Calculated properties

## BiInO2 [#166], cadmium substituting for indium (Cd(In)), 1 out of 7
DFT (r2SCAN) results
a-axis length: 3.354 Å
lattice parameter c: 20.62 Å
average distance from the dopant site to its 6 nearest neighbors: 2.330 Å
volume change per atom: -0.395 %

## Sn4Pb2S3Se3 [#156]
DFT-PBEsol results
a-axis length: 4.165 Å
lattice parameter c: 20.44 Å

## Na2IrO3 [C2/m]
BLYP results
a-axis length: 5.595 Å
b-axis length: 9.666 Å
lattice parameter c: 5.691 Å
β: 109.64 deg
observed: a = 5.427, b = 9.395, c = 5.614 Å (monoclinic honeycomb, single crystal, x-ray diffraction, on the paper's own axes)

## AlCoFe2C [#123], at a pressure of 6 GPa
DFT-PBEsol results
a-axis length: 3.671 Å
lattice parameter c: 3.660 Å
crystallographic density Dx: 7.055 g/cm^3
mean distance to the closest neighbouring atom: 1.985 Å
shortest bond length from Al to its first coordination sphere: 2.592 Å
largest Al–ligand distance in the first coordination shell: 2.596 Å